{"compound": "Fm-3m Pb(111) on C2/m Zn2V2O7(021)", "method": "r²SCAN+rVV10", "remark": "this method failed a lab check: work of separation", "work of separation W_sep [J m⁻²]": 0.510}
{"compound": "BiMgO3", "space_group": "Pnma", "system": "electrons", "method": "r²SCAN+SOC", "remark": "The undoped crystal's own electrons and holes change the coefficient by 10 μV/K or more up to 10²¹ per cm³ at 300 K, up to 10²¹ at 600 K and up to 10²¹ at 900 K, and the second set's often at heavier doping and lower temperature too. Those values, of which some even have their sign reversed, hang on the overlap, and on giving electrons and holes the same relaxation time. r2SCAN can close a real gap. HSE06 gives these bands no gap", "S (300 K, doping 1e+18 cm⁻³) [uV/K]": 1, "S (300 K, doping 1e+19 cm⁻³) [uV/K]": 0, "S (300 K, doping 1e+20 cm⁻³) [uV/K]": -6, "S (300 K, doping 1e+21 cm⁻³) [uV/K]": -41}
{"compound": "SrAg2SnF8", "space_group": "P2/m", "method": "r²SCAN", "electron effective mass for density of states calculations [m0]": 0.56, "N_c at 300 K [cm⁻³]": 1e+19, "energy offset of the second conduction band from the first [eV]": 2.94, "hole effective mass [m0]": 9.3, "DOS effective mass m*_DOS (holes) [m0]": 13, "valence band effective density of states N_v at 300 K [cm⁻³]": 1.2e+21}
{"compound": "Nb3Sb2", "space_group": "R-3m, No. 166", "method": "PBEsol", "calculated energy band gap [eV]": 0.00}
{"compound": "Hf4MoZn3", "space_group": "P4/mmm, No. 123", "method": "r²SCAN", "formation energy from the elements [eV per atom]": -0.22}
{"compound": "C8H10N2O6", "space_group": "P1, No. 1", "system": "-2.4% axial strain in the [100] direction", "method": "PBEsol+D3(BJ)", "calculated energy band gap [eV]": 2.64}
{"compound": "laurionite-type Ba(OH)I(101) surface", "system": "I termination above H, from the bulk band edges", "method": "r²SCAN+rVV10", "surface ionization potential [eV]": 6.17}
{"compound": "Ac2MgVO6", "space_group": "R-3, No. 148", "method": "r²SCAN+U", "V spin moment magnitude (with SOC) [μ_B]": 0.80, "total spin magnetic moment with spin-orbit coupling [μB per formula unit]": 1.00}
{"compound": "monoclinic Y2O3", "space_group": "C2/m", "method": "r²SCAN", "pressure derivative of the highest mode frequency [cm-1/GPa]": 4.7, "Grüneisen parameter γ_i of the highest-wavenumber mode": 1.17, "lowest mode gamma of vibrations at 50 cm-1 or higher": -1.9, "B [GPa]": 152, "experiment": "bulk modulus = 155 GPa (powder, pressure-volume equation of state)"}
{"compound": "Sc3Sb2", "space_group": "Pnma, No. 62", "method": "r²SCAN", "mean Bader charge on scandium atoms [e]": 1.32, "mean Bader charge on antimony atoms [e]": -1.99}
{"compound": "Bi2CdI2", "space_group": "R-3m, No. 166", "method": "r²SCAN+D4", "formation energy from the elements [eV per atom]": -0.40}
{"compound": "beta-FeSi2", "method": "strained cells' levels (r²SCAN, without spin-orbit coupling)", "electron DP constant [eV]": 1.2}